potassium lanthanum sulfide [R-3m], Hᵢ center, in the growth regime where the defect forms most readily by r2SCAN+rVV10 with HSE06 band edges => formation energy with Fermi level at valence band top (charge +1) -0.32 eV, formation energy with Fermi level at valence band top (charge -1) 4.04 eV
BGa₇N₈ [Cm], Mg_Ga center, 4b lattice site, (x, y, z) = (0.34, 0.24, 0.17), growth limit where this defect forms most easily by r2SCAN with HSE06 band edges => formation energy with Fermi level at valence band top (charge -1) 2.25 eV
KZn(CO3)F [P-6c2], at 300 K by r2SCAN => lattice thermal conductivity within one 100 nm grain (a) 1.0 W/(m K), lattice thermal conductivity within one 100 nm grain (b) 1.0 W/(m K)
Ga₂Ru [Fddd], -1% (100) biaxial strain by PBEsol => lowest optical phonon at the zone centre (negative if imaginary) 74.09 cm⁻¹, mean lattice thermal conductivity at 300 K 8.924 W/(m K), mean lattice thermal conductivity at 300 K with a single isotope of each element 9.194 W/(m K) [expt.: unstrained Ga2Ru (Fddd): thermal conductivity 7 W/(m K) (polycrystal, 95% dense, 295 K, laser flash)]
Al₂CS [P-4m2], v_Al center by r2SCAN with HSE06 band edges (remark: further charges may be stable) => zero phonon line (electron capture at charge +2) 0.85 eV, relaxation energy (electron capture at charge +2) 0.57 eV
BaZn(CO3)F2 [P63/m] by HSE06 with spin–orbit coupling => electron effective mass 0.54 m_e
AuGeHf₄N₂ [P-6m2] by MACE-MPA-0 (machine-learned potential) => volume 16 Å³/atom
rock-salt calcium polonide, temp. 300 K by r2SCAN+rVV10 => frequency below which heat is carried (50%) 45 cm-1, frequency below which heat is carried (90%) 67 cm-1